Laboratory data

Ta4AlC3 (P63/mmc, 16 atoms per cell, 293 K, diffraction) by measurement -> volume of the unit cell 202.3 Å³
Zr2SC (P63/mmc, Z = 2, powder XRD) by measurement -> volume of the unit cell 122.4 Å³
Cs2HfBr6 (K2PtCl6 type, Fm-3m, 36 atoms per cell) by measurement -> volume of the unit cell 1299 Å³
Ta6Zn7 (R-3m, hexagonal axes, Z = 3, cell quoted from ICSD entry 652935) by measurement -> volume of the unit cell 604.4 Å³
CsGdZnS3 (Cmcm, Z = 4) by measurement -> volume of the unit cell 647.6 Å³
CdTe (sphalerite, F-43m, Z = 4) by measurement -> volume of the unit cell 274.6 Å³
MoF6 (Pnma, Z = 4, diffraction) by measurement -> volume of the unit cell 396.6 Å³
InP3 (R-3m, hexagonal axes, Z = 6, diffraction) by measurement -> volume of the unit cell 475 Å³